What is the first electron affinity of Dy? It is 0.015 eV. U has a first electron affinity of 0.31 eV. What is the first electron affinity of I? It is 3.06 eV. The first electron affinity of the Si atom is 1.39 eV. What is the first electron affinity of Cu? It is 1.24 eV. Be has no positive first electron affinity: its atomic anion is unbound.